Simulation summary

* B1 LiF: rSCAN mean atomic volume 8 Å^3/atom; vs measured: volume 8.17 Å³/atom (diffraction)
* RbBa2LuSi2O8 (C2/c, no. 15): r2SCAN mean atomic volume 15 Å^3/atom
* PH2F3 (R3, no. 146): r2SCAN+D4 mean atomic volume 13 Å^3/atom
* alpha-Ti (P63/mmc), at 10 GPa: MEAM (force field) mean atomic volume 16 Å^3/atom; vs measured: Ti (P63/mmc) at ambient pressure: volume 17.66 Å³/atom (diffraction)
* LiMg2Pd3Sb3 (Imm2): r2SCAN mean atomic volume 20 Å^3/atom
* hcp Hf (P63/mmc): MS2 mean atomic volume 22 Å^3/atom; vs measured: volume 22.35 Å³/atom (diffraction)
* Cs4Co3FeO8 (Cm, no. 8): r2SCAN+U mean atomic volume 19 Å^3/atom
* Ba2SrCl6 (I4/mmm, no. 139): r2SCAN+rVV10 mean atomic volume 31 Å^3/atom
* Ca2HgTe (Cmcm, no. 63): r2SCAN mean atomic volume 31 Å^3/atom
* LaScO3 (P-6m2, no. 187): PET-OMAD-S (machine-learned potential) mean atomic volume 19 Å^3/atom; vs measured: LaScO3 (Pnma): volume 13.31 Å³/atom (diffraction)
* cubic InP (F-43m, no. 216): BLYP mean atomic volume 28 Å^3/atom; vs measured: volume 25.03 Å³/atom (diffraction)
* face-centered cubic Pd, under an applied pressure of 20 GPa: PET-MAD-S 1.6 (machine-learned potential) mean atomic volume 14 Å^3/atom; vs measured: Pd (Fm-3m) at ambient pressure: volume 14.71 Å³/atom (diffraction)